First-principles data

r²SCAN run on Ca₂SnGeTe₄ (space group P2/m) (remark: without LO-TO splitting) finished: maximum zone-center phonon frequency (no LO-TO splitting) = 193 cm⁻¹
r²SCAN run on Sc₅P₄Se (space group I4/m) finished: real part of the dielectric constant at a wavelength of 633 nm = 9.8, imaginary part of the dielectric constant at a wavelength of 633 nm = 9.6
r2SCAN+rVV10 run on InGaTe3 (space group P21/c) finished: effective mass of holes at 9° to the bc-plane normal = 0.36 m₀, mh at 9° to [001] = 1.4 m₀, hole effective mass along [010] = 1.5 m₀
r²SCAN run on ScZr2P (space group Cmcm) finished: reflectivity for light of wavelength 450 nm = 48 %, reflectivity for light of wavelength 550 nm = 51 %, reflectivity for light of wavelength 633 nm = 55 %, reflectivity for light of wavelength 650 nm = 56 %
r²SCAN run on CaAu₂In (space group P6₃/mmc) finished: number of 5d electrons per gold atom in filled states = 9.7, centre of gravity of the occupied Au 5d states with respect to the Fermi energy = -4.69 eV, number of 5s electrons per indium atom in filled states = 1.5, centre of gravity of the occupied In 5s states with respect to the Fermi energy = -5.62 eV, number of 5p electrons per indium atom in filled states = 2.6, centre of gravity of the occupied In 5p states with respect to the Fermi energy = -2.87 eV
HSE06 + SOC run on Ag6TeO6 (space group R-3), electrons finished: (PF/τ)_max (300 K) = 2.9 ×10¹⁰ W/(m K² s), (PF/τ)_max (600 K) = 8.1 ×10¹⁰ W/(m K² s), (PF/τ)_max (900 K) = 15 ×10¹⁰ W/(m K² s)
r²SCAN run on Ca2Pt4GeAs3 (space group P-4m2) finished: E_f = -0.78 eV/atom
HSE run on U(PO₄)(OH) (space group Cmce) finished: magnitude of the largest U magnetic moment within atomic spheres = 1.70 μ_B
r²SCAN run on LaIr₂B₂N (space group I4/mmm) finished: DOS within ~0.2 eV of EF = 0.164 states/eV per atom, directionally averaged bare plasma frequency = 3.644 eV, in-plane Drude plasma frequency = 3.547 eV, ħω_p,c = 3.832 eV, orientation-averaged ρλ product = 25.60 10⁻¹⁶ Ω m², basal-plane ρλ = 26.64 10⁻¹⁶ Ω m²
HSE run on KZnAs (112̄0) (space group P6₃/mmc), KZnAs-terminated, with KZnAs beneath, from the bulk band edges finished: E_vac − E_VBM = 3.98 eV
r²SCAN run on Pd₁₃Te₂ (space group P1̄) finished: stiffness matrix element C45 = -7.3 GPa, stiffness matrix element C46 = 0.5 GPa, stiffness matrix element C56 = 3.9 GPa
r2SCAN+rVV10 with HSE06 band edges run on cubic Y₂O₃ (110) with a tetragonal Ga₂AsP (112) [zincblende (110)] overlayer finished: VBM of Ga₂AsP relative to Y₂O₃ = 3.56 eV, CBM of Ga₂AsP relative to Y₂O₃ = -0.36 eV
r²SCAN run on Pd12Cu3Al (space group P4/mmm) finished: absorptive part of the interband relative permittivity at 3 eV = 9.6, absorptive part of the interband relative permittivity at 5 eV = 5.8
HSE run on HfN (space group P63/mmc) finished: computed band gap Eg = 0.00 eV [experimental value: HfN (Fm-3m): band gap = 0 eV (a metal, no gap)]
HSE run on AuCu₄ (110) (space group I4/m), d_slab = 16.5 Å (remark: doubtful: it includes the strain energy of another functional's geometry) finished: surface formation energy = 1.40 J/m2 [experimental value: Cu0.8Au0.2 (alloy): mean surface energy = 1.16 J/m² (1123 K)]
r²SCAN run on SnGeO3 (space group R-3) finished: density = 4.94 g/cm³, E_coh = 4.63 eV/atom
r²SCAN run on Y3SiC (space group Pm-3m) finished: density = 4.61 g/cm³, energy relative to competing phases = 56 meV/atom, E_coh = 5.51 eV/atom, density of states at the Fermi level = 0.43 per eV per atom
r²SCAN run on K₂Zn(NH₂)₄ (space group P1̄) finished: mean atomic volume = 11.2 Å^3/atom
HSE run on Tl2MgTe2 (space group Ibam) finished: computed band gap Eg = 1.74 eV
r2SCAN+rVV10 run on TlSO₂Cl (space group P2₁) finished: conduction-band effective mass = 3.40 m₀
r2SCAN+rVV10 run on TlNiS (space group P2₁/c) finished: number of 6s electrons per thallium atom in filled states = 1.8, centre of gravity of the occupied Tl 6s states with respect to the Fermi energy = -5.66 eV, number of 6p electrons per thallium atom in filled states = 1.2, number of 3d electrons per nickel atom in filled states = 8.8, centre of gravity of the occupied Ni 3d states with respect to the Fermi energy = -1.94 eV, number of 3p electrons per sulfur atom in filled states = 4.6
GGA-PBEsol run on BaMnP₂S₈ (space group P3̄) finished: elastic stiffness constant C33 = 50.73 GPa, elastic stiffness constant C44 = 27.51 GPa, highest spin magnetic moment among all atomic sites = 2.492 μ_B, isotropic Poisson ratio (VRH) = 0.185, polycrystalline longitudinal sound velocity = 4.644 km s⁻¹, transverse sound velocity vt of the polycrystalline aggregate = 2.886 km s⁻¹
r2SCAN+rVV10 run on PdTiSe₄ (space group P2/m) finished: mean atomic volume = 22.3 Å^3/atom
PET-OMAD-S (machine-learned potential) run on PbSnSe₂ (space group Amm2) (remark: doubtful: it includes the strain energy of another functional's geometry) finished: E_f = -0.46 eV/atom
r2SCAN+rVV10 run on Hf₂Zr₃P₂Te₄ (space group R3̄m) finished: shortest Hf–P bond length = 2.59 Å, shortest Zr–P bond length = 2.59 Å, shortest Hf–Te bond length = 2.88 Å, shortest Zr–Te bond length = 2.91 Å
r2SCAN+rVV10 run on tetragonal InGaAs₂ (001) [zincblende (100)] on cubic CuBr (100), lattice match 2 finished: closest approach of atoms across the junction = 2.28 Å
r²SCAN run on Mo3FePtN (space group P213) finished: Fermi-level DOS including spin-orbit effects = 0.57 per eV per atom
r²SCAN run on Ba₈Pd₅Au (space group I4̄) finished: Fermi-level DOS including spin-orbit effects = 0.66 per eV per atom
r²SCAN run on Hf₄TiIn (space group C2/m) finished: In quadrupolar coupling magnitude = 53.7 MHz, frequency of the uppermost In NQR line = 8.41 MHz
r2SCAN+U run on MnTi(SO₄)₃ (space group R3c), 300 K finished: median speed of heat-carrying phonons = 3.6 km s⁻¹
HSE run on In₅N₂PAs₂ (space group R3m) (remark: doubtful: it includes the strain energy of another functional's geometry) finished: E_f = 0.05 eV/atom
TASK run on beta-GaSe (space group P6₃/mmc) finished: computed band gap Eg = 2.21 eV [experimental value: band gap = 2.0 eV]